With DFT (r2SCAN), we obtain for AgInSe2 (silver indium selenide) (R-3m, No. 166) an average linear thermal expansion coefficient at 100 K of 20.0 ppm/°C, an average linear thermal expansion coefficient at 200 K of 22.0 ppm/°C, an average linear thermal expansion coefficient at room temperature of 23.0 ppm/°C, an average linear thermal expansion coefficient at 400 K of 23.0 ppm/°C and an average linear thermal expansion coefficient at 500 K of 23.0 ppm/°C. As measured, AgInSe2 (I-42d) has a linear thermal expansion coefficient of 1.9 10⁻⁶/K (300 K).
Calculations on Cr4As3 (Cm) with DFT (r2SCAN) yield a cell volume per atom of 16.3 Å3/atom. In the lab, Cr4As3 (Cm) shows a volume of 15.15 Å³/atom (diffraction).
Calculations on Co3Pt7 (C2/m, No. 12) with DFT (r2SCAN) yield a Bader volume averaged over Co sites of 9.9 Å³ and a Bader volume averaged over Pt sites of 16.1 Å³.
With hybrid DFT (HSE06), we obtain for chalcopyrite zinc germanium arsenide (I-42d, No. 122) a formation energy per atom of -0.23 eV/atom. Experiment gives it a formation enthalpy of -73.2 kJ/mol.
Calculations on Y2PdSi3 (Fmmm, No. 69) with DFT (r2SCAN) (remark: metallic, and in good metals electrons carry most of the heat) yield a K/μ of 1.57, a longitudinal wave velocity of 6.21 km s⁻¹, a transverse elastic wave velocity v_t of 3.64 km s⁻¹, an average sound velocity of 4.04 km s⁻¹, a θ_Debye of 447 K and a κ_min of 1.0 W/m-K.
Calculations on Li on Zn's site in MgHgZn2Se4 (I-42m) (in the growth that favours it most) with r²SCAN+rVV10 with HSE06 band edges (remark: further charges may be stable) yield a defect formation energy ΔH_D,q (q = +1, E_F = E_V) of 1.22 eV, a defect formation energy ΔH_D,q (q = 0, E_F = E_V) of 0.96 eV and a defect formation energy ΔH_D,q (q = -1, E_F = E_V) of 1.17 eV.
Calculations on TaVO4 (I41md, No. 109) with r²SCAN+U yield a wavenumber shift per unit pressure of the highest-lying mode of 4.4 cm-1/GPa, a Grueneisen coefficient of the highest-lying vibrational mode of 1.20, a minimum mode Grüneisen parameter for frequencies at or above 50 cm-1 of -5.4 and a bulk modulus B of 232 GPa.
With hybrid DFT (HSE06), we obtain for MgPdCu2H4 (I-42m, No. 121) a calculated energy band gap of 0.87 eV.
With DFT (r2SCAN), we obtain for LaCuO3 (P4/mbm) a formation energy per atom of -2.25 eV/atom.
Calculations on a (100) slab of CrIr2Rh (I4/mmm, No. 139) (7.5 Å slab) with DFT-PBEsol yield a calculated energy band gap of 0.00 eV.
With r²SCAN+rVV10, we obtain for MoAgAsS (R3m) a bulk modulus B of 108 GPa.
Calculations on BiMnIrO6 (P42nm, No. 102) with r²SCAN+U (remark: may be too low, without LO-TO splitting) yield an upper limit of the phonon spectrum of 664 cm-1.
Calculations on NbCoRhCu (F-43m, No. 216) with DFT (r2SCAN) yield a maximum integrated spin magnetization within an atomic sphere of 1.36 μ_B.
Calculations on a neutral O vacancy in CaMn(CO3)2 (R-3) (O-rich) with r²SCAN+U yield a total moment difference (final − initial) of 0.0 μ_B.
Calculations on low-temperature phase MnBi (P63/mmc) with DFT (r2SCAN) yield a cell volume per atom of 24.3 Å3/atom. Experimentally, MnBi (P63/mmc) has a volume of 24.50 Å³/atom (diffraction).
With DFT (r2SCAN), we obtain for YRhSi (Pnma, No. 62) a phonon free energy at 50 K of 35 meV atom⁻¹, a phonon free energy at 100 K of 32 meV atom⁻¹, a phonon free energy at 200 K of 15 meV atom⁻¹, a phonon free energy at 298 K of -12 meV atom⁻¹, a phonon free energy at 600 K of -137 meV atom⁻¹ and a phonon free energy at 1000 K of -362 meV atom⁻¹.
Calculations on Zr2SnN (R-3m, No. 166) with DFT (r2SCAN) yield an interband part of Im ε(ω) at a photon energy of 0.5 eV of 53, an interband part of Im ε(ω) at a photon energy of 0.75 eV of 55, an interband part of Im ε(ω) at a photon energy of 1 eV of 39, an interband part of Im ε(ω) at a photon energy of 1.25 eV of 26, an interband part of Im ε(ω) at a photon energy of 1.5 eV of 21 and an interband part of Im ε(ω) at a photon energy of 2 eV of 14.
Calculations on brunogeierite (iron orthogermanate) with DFT (r2SCAN) yield a cell volume per atom of 10.5 Å3/atom. In the lab, Fe2GeO4 (Fd-3m) shows a volume of 10.63 Å³/atom (diffraction).
Calculations on a neutral Si vacancy in zinc-blende GeSi (F-43m) with r²SCAN with the RPA's correction yield an energy to create a vacancy of the most electropositive constituent (RPA-corrected) of 3.43 eV.
With DFT-PBEsol, we obtain for ordered Tl2Cd0.5Hg0.5SiSe4 (P-42m, No. 111) a cell volume per atom of 26.2 Å3/atom.
With DFT (r2SCAN), we obtain for tau-boride Ni21B6Sb2 a cell volume per atom of 10.0 Å3/atom. As measured, Ni21B6Sb2 (Fm-3m) has a volume of 10.22 Å³/atom (diffraction).
With DFT (r2SCAN), we obtain for SrY2TiN4 (Cmcm, No. 63) a distance to the convex hull of 83 meV atom⁻¹, a cohesive energy per atom of 5.94 eV/atom and a ρ of 5.00 g cm⁻³.
Calculations on rock-salt manganese telluride with r²SCAN+rVV10 yield a K/μ of 1.64, a longitudinal wave velocity of 4.11 km s⁻¹, a transverse elastic wave velocity v_t of 2.38 km s⁻¹, an average sound velocity of 2.65 km s⁻¹, a θ_Debye of 272 K and a κ_min of 0.59 W/m-K. In experiments on MnTe (hexagonal, P63/mmc), the longitudinal speed of sound is 3.32 km/s (306 K, in 40 kOe magnetic field), the transverse speed of sound is 1.73 km/s (321 K, in 40 kOe magnetic field) and the Debye temperature is 160 K.
Calculations on Sc2AgAu (Fm-3m) with DFT (r2SCAN) yield a formation energy per atom of -0.58 eV/atom.